Computed values

| Formula | Space group | Case | Method | Remark | Result | experimental value |
|---|---|---|---|---|---|---|
| orthorhombic HfNiTi | Cmcm, orthorhombic | - | DFT-r2SCAN | - | shear modulus G 43.4 GPa; Young's modulus (Y) 118 GPa; Poisson's ratio 0.36; density 9.76 g/cm^3; bulk modulus of elasticity 142 GPa; Ranganathan–Ostoja-Starzewski anisotropy index 0.51 | - |
| orthorhombic CoGa2GeNi2 | Cmcm, orthorhombic | - | DFT-r2SCAN | - | atomic volume 13.7 Å3/atom | - |
| Li2O(111) (Fm-3m)/NdBO3(011) (Pnma) junction | - | - | r²SCAN+rVV10 | - | interfacial work of separation 1.31 J/m^2; minimum atom–atom distance between film and substrate 1.81 angstrom; interface dipole Δ -0.648 eV | - |
| hexagonal F6K2Y | P-62m, hexagonal | - | DFT-r2SCAN | - | calculated insulating-spin bandgap 8.65 eV | - |
| tetragonal GaTiW2 | P4/mmm, tetragonal | - | PET-OMat-S (machine-learned potential) | doubtful: the cell is unstable against strain in DFT | single-crystal elastic constant C11 237.5 GPa; single-crystal elastic constant C12 278.8 GPa; single-crystal elastic constant C13 131.9 GPa; single-crystal elastic constant C33 305.4 GPa; single-crystal elastic constant C44 89.65 GPa | - |
| rhombohedral CdLa2O6Si | R-3, rhombohedral | - | EV93 | doubtful | directionally averaged hole effective mass (harmonic mean) 2.124 m₀ | - |
| KRu(SO4)2 | C2/m | - | DFT-r2SCAN | - | distance to the convex hull 0.0 meV/atom; atomization energy per atom 4.48 eV atom⁻¹; density 3.35 g/cm^3 | - |
| hexagonal Ge2Mg4PtRh | P-6m2, hexagonal | - | DFT-r2SCAN | - | shortest Pt–Ge bond length 2.49 angstrom; shortest Rh–Ge bond length 2.49 angstrom; smallest magnesium–magnesium separation d_min 2.81 angstrom; shortest Mg–Rh bond length 2.85 angstrom | - |
| monoclinic Co4Sb3Sc8Sn | Cm, monoclinic | - | PET-OMat-S (machine-learned potential) | - | VRH shear modulus G 39.15 GPa; Young's modulus E in the Hill approximation 101.6 GPa; Poisson's ratio νH in the Hill approximation 0.298; isotropic aggregate VP 4.854 km s⁻¹; transverse acoustic velocity vT in polycrystalline form 2.604 km s⁻¹; Debye temperature from elastic constants 322.2 K | - |
| tetragonal AgAs2In3S2 | P-4m2, tetragonal | - | r²SCAN+rVV10 | - | ratio of bulk modulus to shear modulus 3.12; longitudinal wave velocity 4.05 km s⁻¹; shear wave velocity 1.92 km s⁻¹; mean sound velocity vm 2.16 km s⁻¹; Debye temperature θD 216 K; minimum lattice thermal conductivity κ_min 0.50 W m⁻¹ K⁻¹ | - |
| orthorhombic ordered Mg0.5Zn0.5Ga2 | Pmmm, orthorhombic | - | DFT-r2SCAN | - | ρλ figure of merit along the worst transport axis 8.05 ×10⁻¹⁶ Ω m² | - |
| orthorhombic Ag2BaCaSn2 | Imm2, orthorhombic | - | MACE-MPA-0 (machine-learned potential) | - | heat of formation -0.52 eV atom⁻¹ | - |
| monoclinic Bi2Pd3S2 | C2/m, monoclinic | holes | HSE06 + SOC | - | 900 K Seebeck coefficient when doped to 1e+18 carriers per cubic centimeter -12 uV/K; 900 K Seebeck coefficient when doped to 1e+19 carriers per cubic centimeter -12 uV/K; 900 K Seebeck coefficient when doped to 1e+20 carriers per cubic centimeter -12 uV/K; 900 K Seebeck coefficient when doped to 1e+21 carriers per cubic centimeter -16 uV/K | - |
| MgZrRhIn | F-43m | (110) surface, 11.6 Å film | DFT-r2SCAN | - | specific surface energy 1.50 J/m^2 | - |
| La2TiVO6 | P21/c | start: r²SCAN | G₀W₀@r²SCAN | - | QP gap Eg from r2SCAN-based G0W0 1.17 eV; minimum spin-conserving direct band gap (r2SCAN+G0W0) 1.25 eV; splitting between majority- and minority-spin conduction band minima in r²SCAN-based G0W0 0.00 eV; VBM spin splitting from G0W0 with an r2SCAN starting point 0.00 eV | - |
| monoclinic EuKS4Si | P21, monoclinic | - | r²SCANh | - | calculated Eg (direct) 0.70 eV | band gap 1.72 eV |